[GGA-PBEsol] Al2NbO8Ta (No. 8), -2% biaxial strain parallel to (100): V/N = 11.5 Å^3/atom
[GGA-PBEsol] Al2Bi2Sn (No. 139): V/N = 25.7 Å^3/atom
[optPBE-vdW] CdMgPd4Pt4 (No. 12): V/N = 16.1 Å^3/atom
[HSE] AlCsTe2 (No. 15): V/N = 42.8 Å^3/atom
[r²SCAN] BiLa3O6 (No. 11): V/N = 16.4 Å^3/atom
[r2SCAN+rVV10] GaPSZn (No. 160): V/N = 19.8 Å^3/atom
[GGA-PBEsol] CrMo7 (P4/mmm): V/N = 14.8 Å^3/atom
[r²SCAN] HfGe2N4 (I-42d): V/N = 11.7 Å^3/atom
[r²SCAN] CTiW (No. 164): V/N = 12.6 Å^3/atom
[r2SCAN+rVV10] ClI3Pa (No. 12): V/N = 42.5 Å^3/atom
[r²SCAN] barium chlorate (Ba(ClO3)2) (No. 43): V/N = 17.0 Å^3/atom
[r2SCAN+rVV10] BiCs5Na4 (No. 83): V/N = 62.4 Å^3/atom
[GGA-PBEsol] Ga4GeSb2Se (No. 121): V/N = 26.1 Å^3/atom
[r²SCAN] MgRh2Sn (No. 123): V/N = 15.6 Å^3/atom
[r2SCAN+D3(BJ)] CSe (No. 62), at 1.5 GPa: V/N = 22.7 Å^3/atom
[PET-OMat-S (machine-learned potential)] AlIn3N2P2 (No. 6): V/N = 21.3 Å^3/atom
[r2SCAN+U+rVV10] Br3FeK (No. 62): V/N = 27.2 Å^3/atom
[r²SCAN] Sr2YNbO6 (P21/c): V/N = 14.1 Å^3/atom [lab value: volume 14.05 Å³/atom (293 K, diffraction)]
[r²SCAN] Ir3LaSi2 (No. 74): V/N = 16.6 Å^3/atom
[r²SCAN] Fe4Ge2Si2Ti3 (No. 71): V/N = 13.8 Å^3/atom
[r²SCAN] AlFe8Nb3 (No. 156): V/N = 13.4 Å^3/atom
[optB88-vdW] AlHf2Ni4Zn (No. 164): V/N = 14.4 Å^3/atom
[r²SCAN] LiCu2 (Fd-3m): V/N = 13.3 Å^3/atom
[r2SCAN+rVV10] Rb5SrNbP4 (Cc): V/N = 33.4 Å^3/atom